compound, symmetry, system, method, theoretical E_gap [eV], measured
Al3BN2P2, "P-4m2, no. 115", -, HSE06, 1.06, -
Sr-Pd compound Sr2Pd3, "Immm, no. 71", -, r2SCAN, 0.00, -
tetragonal scheelite BiVO4, I41/a, +1.5% biaxial strain in the (110) plane, r2SCAN, 2.50, -
β-NaFeO2-type magnesium silicon nitride, -, -, HSE06, 5.53, "band gap 5.6 eV (wurtzite-type superstructure, orthorhombic, powder, X-ray absorption and emission spectroscopy)"